[PBEsol] w-BN (P63mc): mean linear thermal expansion coefficient at 300 K = 1.588 10⁻⁶/K, mean Grüneisen parameter at 300 K = 0.798, heat capacity at constant pressure at 300 K = 16.408 J/(mol K), entropy at 298.15 K = 6.774 J/(mol K) [observed: linear thermal expansion coefficient = 2.7 10⁻⁶/K (wurtzite (w-BN)), heat capacity = 16.51 J/(mol K) (w-BN (wurtzite), 300 K); BN (P63/mmc): standard entropy = 15 J/(mol K) (298.15 K, evaluated compilation)]
[r2SCAN] CaAu4Sn5 (Immm): energy above hull = 61 meV/atom, cohesive energy = 3.47 eV/atom, states at Fermi level = 0.39 per eV per atom, unenhanced Sommerfeld coefficient = 9.3 mJ/(mol K²), density = 9.12 g/cm³, formation energy with spin-orbit coupling = -0.276 eV/atom